DFT results

Within HSEsol, 4H-silicon carbide is found to have a calculated band gap of 3.10 eV. In experiments on it, the band gap is 3.2 eV (4H, 298 K).
Within HSE06, a vacancy on the As sublattice in cubic Ga8SbAs7 in F-43m (at (x, y, z) = (0.0, 0.25, 0.25), Wyckoff 24g) (remark: further charges may be stable) is found to have a transition level above valence band (+1/0) of 0.91 eV and a transition level below conduction band (+1/0) of 0.00 eV.
Within r2SCAN, cubic Mo3Ta (211) in Fm-3m is found to have a work function of 3.98 eV.
Within r²SCAN+rVV10, triclinic C6H16Cl2P2Sn in P-1 is found to have a field gradient Vzz (Sn) of -22.4 ×10²¹ V/m² and a field gradient's asymmetry (Sn) of 0.52.
Within r²SCAN+rVV10, monoclinic C4H10CaN2O10 in C2/c is found to have a formation energy of -0.79 eV/atom.
Within r²SCAN+rVV10, recoil-free γ-ray resonance absorption by gadolinium-155 in orthorhombic Bi3Gd5 in Pnma is found to have a mean isomer shift against a source in SmPd3 of 0.46 mm/s.
Within PBEsol+D3(BJ), trigonal Au2SrBaP2 in P-3m1 is found to have a formation energy of -0.95 eV/atom.
hexagonal ZnSrSi in P6_3/mmc was studied in r²SCAN + SOC (remark: The undoped crystal's own electrons and holes change the coefficient by 10 μV/K or more up to 10²⁰ per cm³ at 300 K, up to 10²⁰ at 600 K and up to 10²¹ at 900 K, and the second set's often at heavier doping and lower temperature too. Those values, of which some even have their sign reversed, hang on the overlap, and on giving electrons and holes the same relaxation time. r2SCAN can close a real gap. HSE06 gives these bands no gap), where its undoped Seebeck coefficient (c, 600 K) equals -84 μV/K and its undoped Seebeck coefficient (c, 900 K) equals -110 μV/K.
tetragonal HgCuAgSiS4 (001) in I-4 (terminated by Cu (out of AgCu) over 2 S, from the bulk band edges) was studied in HSE06, where its surface ionization energy equals 5.76 eV.
Within r2SCAN, Ga2BN2P in Imm2 (+1% uniaxial strain along [001]) is found to have a volume of 11.7 Å³/atom.
Within r²SCAN+rVV10, P-3m1 Pr2O2S(01-11) on P42/mnm SnO2(100) is found to have a work of separation of 0.930 J/m², a shortest distance across of 2.03 Å and an interface dipole of -0.962 eV.
orthorhombic FeTbB4 in Pbam was studied in r2SCAN (remark: 4f moments left out; the magnetic order is undecided), where its net magnetic moment equals 0.25 μB/atom.
orthorhombic UCe2Se5 in Pnma was studied in r²SCAN+rVV10, where its net magnetic moment equals 0.50 μB/atom.
Within r2SCAN, tetragonal Sn2La2Sr in P4/mbm is found to have a plasma frequency of 1.37 eV, a rms Fermi velocity of 2.75 ×10⁵ m/s, a resistivity times mean free path of 78.4 ×10⁻¹⁶ Ω m², a lowest plasma frequency of 0.98 eV, a highest plasma frequency of 1.94 eV and a resistivity times mean free path along best axis of 41.7 ×10⁻¹⁶ Ω m².
Within r²SCAN+rVV10 with HSE06 band edges, a tetragonal Ta4N5(001) contact on cubic SiC2N4(100) (remark: this method failed a lab check: a barrier's change between two metals on one substrate) is found to have an electron barrier of 3.13 eV and a hole barrier of 2.43 eV.
tetragonal CdBeGe2As4 (001) in I-4 (terminated by half a layer of CdGe over 2 As, from the bulk band edges) was studied in r2SCAN, where its surface ionization energy equals 4.38 eV.
Within HSE06, brownmillerite-type GaMnSr2O5 (110) (terminated by half a layer of Mn over SrO, from the bulk band edges) is found to have a surface ionization energy of 4.98 eV.
chalcostibite copper antimony disulfide (P = 3 GPa) was studied in HSE06, where its calculated band gap equals 1.73 eV. In experiments on CuSbS2 (Pnma), the band gap is 1.5 eV (direct, p-type).
Y on Ba's site in Ba5Pt2O9 in P321 (site 2d at 1/3 2/3 0.25) was studied in r²SCAN with HSE06 band edges, where its transition level above valence band (0/-1) equals 2.37 eV and its transition level below conduction band (0/-1) equals 1.31 eV.
ZnRuTeO6 in P42nm (at 300 K) was studied in r2SCAN, where its lattice thermal conductivity equals 17 W/(m K), its isotopically pure lattice thermal conductivity equals 17 W/(m K), its lattice thermal conductivity in 100 nm grains equals 9.4 W/(m K), its lattice thermal diffusivity equals 6.0 mm²/s, its isochoric heat capacity equals 2.82 MJ/(m³ K) and its heat capacity weighted anharmonic linewidth percent of frequency equals 1.0.
Within r2SCAN, monoclinic AlInSc2N4 in C2/m (uniaxially strained by -2.4% along [100], zero transverse strain) is found to have a lowest optical phonon at the zone centre (negative if imaginary) of 167.3 cm⁻¹.
Within r2SCAN, type-II clathrate silicon is found to have a volume of 23.3 Å³/atom. When Si (Ia-3) is measured, the volume is 18.26 Å³/atom (diffraction).
Recoil-free γ-ray resonance absorption by antimony-121 in rhombohedral In3Au3Sb in R-3 was studied in r2SCAN, where its isomer shift against InSb (Sb) equals -3.26 mm/s, its quadrupole coupling (Sb) equals 5.89 mm/s, its field gradient Vzz (Sb) equals -13.4 ×10²¹ V/m² and its field gradient's asymmetry (Sb) equals 0.00.
CaCu2Zn2 in I4/mmm was studied in r2SCAN, where its width of hyperbolic range equals 0.00 eV and its mean interband ε2 from 800 to 2500 nm equals 45.
tetragonal Al2ZnTi3 (110) in P4/mmm (7.9 Å thick film) was studied in r2SCAN, where its surface energy equals 1.82 J/m2.
P-type conduction in tetragonal Zn2SiTe4 in I-42m was studied in r²SCAN + SOC, where its Seebeck coefficient at 300 K (doping 1e+18 per cm³) equals 527 μV/K, its Seebeck coefficient at 300 K (doping 1e+19 per cm³) equals 331 μV/K, its Seebeck coefficient at 300 K (doping 1e+20 per cm³) equals 152 μV/K and its Seebeck coefficient at 300 K (doping 1e+21 per cm³) equals 47 μV/K.
a C15 HfMo2(111) contact on tetragonal BaAu2O4(110) was studied in r²SCAN+rVV10 with HSE06 band edges (remark: this method failed a lab check: a barrier's change between two metals on one substrate), where its electron barrier equals 1.19 eV and its hole barrier equals 1.82 eV.
Within r2SCAN, tetragonal Al2Os in I4/mmm is found to have a vibrational free energy (50 K) of 50 meV/atom, a vibrational free energy (100 K) of 49 meV/atom, a vibrational free energy (200 K) of 39 meV/atom, a vibrational free energy (298 K) of 19 meV/atom, a vibrational free energy (600 K) of -79 meV/atom and a vibrational free energy (1000 K) of -267 meV/atom.
Within vdW-DF2, orthorhombic GaZn2AgBa in Imm2 is found to have a formation energy of -0.36 eV/atom.
Within r²SCAN+U, hexagonal potassium chromite in P6_3/mmc is found to have a mean electron effective mass of 3.00 m_e.
The (210) surface of RbTl3Cr2V2Cl12 in Pm was studied in r2SCAN (remark: may be polar), where its surface energy equals 0.18 J/m2.
beta-InSe in P63/mmc (at 0.5 GPa) was studied in r²SCAN+D3(BJ), where its calculated band gap equals 0.87 eV. In the lab, InSe (P63/mmc) at ambient pressure shows a band gap of 1.34 eV (single crystal, 17 K, optical absorption edge).